First-principles data

Within r²SCAN, half-Heusler CdLiAs (F-43m) is found to have an average total dielectric constant (electronic + ionic) of 19.2, an average polar optical phonon energy ħω_po of 29 meV and an average phonon energy of 21 meV.
Within r²SCAN, Zn<sub>3</sub>MgS<sub>4</sub> (I-42m) is found to have an average total dielectric constant (electronic + ionic) of 8.0, an average polar optical phonon energy ħω_po of 44 meV and an average phonon energy of 28 meV.
AlSiP (R3m) was studied in r²SCAN, where its average total dielectric constant (electronic + ionic) equals 10.5, its average polar optical phonon energy ħω_po equals 58 meV and its average phonon energy equals 39 meV.
Within r²SCAN, huntite-type YAl<sub>3</sub>B<sub>4</sub>O<sub>12</sub> is found to have an average total dielectric constant (electronic + ionic) of 10.0, an average polar optical phonon energy ħω_po of 74 meV and an average phonon energy of 73 meV. In experiments on it, the static permittivity is 11.7 (in the basal plane, 295 K, parallel-plate capacitor).